According to r²SCAN+rVV10, tetragonal Ca3BN3(110) covered by orthorhombic AlGaN2(100) [wurtzite (11-20)] has a W_sep of 1.82 J/m^2, a shortest interatomic distance across the interface of 1.98 angstrom and a potential step due to the interface dipole of 2.82 eV. At the HSE12 level, AgIn5 (#140) (under an applied pressure of 2 GPa) shows a volume per atom of 24.1 A^3/atom. According to revTPSS, Zn2Se3O (#224) has an electronic density of states near the Fermi level (within about 0.4 eV) of 0.661 states/eV per atom. According to r²SCAN, V6FeCo (#139) has an EFG Vzz (Fe) of -3.48 ×10²¹ V/m², a ηQ(Fe) of 0.00, an EFG Vzz (Co) of -3.36 ×10²¹ V/m², a ηQ(Co) of 0.00, an abs(CQ) for Co of 34.2 MHz and a highest-frequency Co NQR line of 7.32 MHz. According to r²SCAN, Na2ZnSi3O8 (#4) (remark: signs depend on the cell's orientation) has a Pockels tensor component r32 of -0.30 pm/V, a Pockels tensor component r12 of -0.28 pm/V, a Pockels tensor component r61 of -0.25 pm/V, a Pockels tensor component r22 of 0.16 pm/V, a Pockels tensor component r52 of -0.15 pm/V and a Pockels tensor component r41 of -0.15 pm/V. According to r²SCAN+rVV10, Rb2GaAs2 (#14) has an E_above_hull of 0.0 meV per atom, a cohesive energy of the solid of 2.77 eV per atom and a density of 3.86 g/cm^3. According to GGA-PBEsol, Sn7C6Si (R3m) has an electronic density of states near the Fermi level (within about 0.4 eV) of 0.285 states/eV per atom. At the strained cells' levels (r²SCAN, without spin-orbit coupling) level, CuTeCl5 (#85) (temperature: 300, bands: hse06, carriers: electrons, doping: 19) shows an electron DP constant of 1.8 eV. According to r²SCAN, TiNbAl (#62) has an abs(CQ) for Nb of 12.2 MHz, a highest-frequency Nb NQR line of 2.01 MHz, an EFG Vzz (Al) of 1.51 ×10²¹ V/m², a ηQ(Al) of 0.58, an abs(CQ) for Al of 5.34 MHz and a highest-frequency Al NQR line of 1.51 MHz. According to r²SCAN+rVV10 shifted to the HSE06 gap, Cs3Bi2NpS6 (C2/m) has a computed onset–gap separation (E_onset − E_gap) of 0.49 eV, an absorption threshold for vertical transitions at α = 10 μm⁻¹ of 3.99 eV, a direct contribution to the absorption coefficient at 589 nm of 0.020 per μm and an ideal solar conversion efficiency of a 0.5 micron thick PV cell without phonon-assisted absorption of 11.1 %. According to HSE06, ScBr3 (#148) has a computed band-gap energy of 4.17 eV. In experiments on it, the optical gap is 3.5 eV (p to d band edge, approximate, optical absorption). At the r²SCAN level, PdNi2Ga (#123) (remark: doubtful: the result may have an error that comes from the set-up or the analysis) shows a d_avg (Ni site to first-shell neighbours) of 2.637 angstrom. At the r²SCAN level, Ti2MoSn (#123) shows an optical absorption per unit volume of a small spherical particle in water between 400 and 700 nm of 9.3 μm²/μm³ and an optical absorption per unit volume of a small spherical particle in water between 700 and 1350 nm of 3.5 μm²/μm³. At the HSE06 level, Ag2Ga2STe3 (#5) (under an applied pressure of 1.5 GPa) shows a lowest Γ-point phonon frequency excluding acoustic modes (imaginary reported as negative) of 28.77 cm^-1. According to r²SCAN shifted to the HSE06 gap, SrSiN2 (#33) has an a-axis refractive index at 589 nm of 2.17, a refractive index for 589 nm light polarised parallel to the b-axis of 2.15 and a refractive index for 589 nm light polarised parallel to the c-axis of 2.14. According to r²SCAN+rVV10, Tl2HgHfCl6 (#146) has a ηQ(Hf) of 0.00. At the r²SCAN level, a (100) slab of monoclinic CaGa2O4 (top layer half a layer of Ca, then O, from the bulk band edges) shows a surface ionization energy of 6.25 eV. At the r²SCAN level, Sr6ScGa(BO3)6 (#148) (T = 300 K) shows a median free path ℓ of the phonons that carry heat of 27 nm, a median group velocity of heat-carrying phonons of 3.3 km/s and a median relaxation time of heat-carrying phonons of 8.1 ps. According to GLLB-SC, CdHgZn2Te4 (#6) (-2.4% (001) biaxial strain) has a hole conductivity effective mass (directional harmonic mean) of 0.174 m0. According to r²SCAN, SiSe (C2/m) has a formation energy from the elements of -0.30 eV per atom. At the r²SCAN+U level, rutile VO2 (#136) shows a phonon cut-off frequency ν_max of 826 cm^-1, a DOS-weighted average phonon frequency ωav of 383 cm^-1, an equivalent Debye temperature for the first phonon frequency moment of 735 K, a widest gap in the phonon density of states of 14 cm^-1, a zero-point vibrational energy of 71.3 meV per atom and a gravimetric heat capacity at constant volume (298 K) of 0.672 J/(g K). In the lab, VO2 (P21/c) shows a Debye temperature of 750 K. According to r²SCAN+rVV10, C20H24N4O8 (#2) has a NN H–N separation of 1.02 angstrom, a NN H–O separation of 1.02 angstrom, a NN C–H separation of 1.08 angstrom, a NN C–O separation of 1.22 angstrom, a NN C–N separation of 1.32 angstrom and a C–C nearest-neighbor distance of 1.33 angstrom. At the r²SCAN level, HfTiO4 (#65) shows a formation energy from the elements of -3.50 eV per atom. In experiments on HfTiO4 (orthorhombic alpha-PbO2 type, disordered, Pbcn), the formation enthalpy is -2034 kJ/mol (powder, 298 K, oxide-melt solution calorimetry with tabulated oxide enthalpies). At the r²SCAN level, YBiO3 (#62) (T = 300 K) shows a κ_lat of 4.7 W/(m·K), an isotopically pure lattice thermal conductivity of 4.8 W/(m·K), a phonon thermal conductivity for a grain size of 100 nm of 3.2 W/(m·K), a lattice component of thermal diffusivity of 2.0 mm²/s, an isochoric volumetric heat capacity of 2.34 MJ/(m³ K) and an anharmonic phonon linewidth as a percentage of phonon frequency (weighted by heat capacity) of 2.2.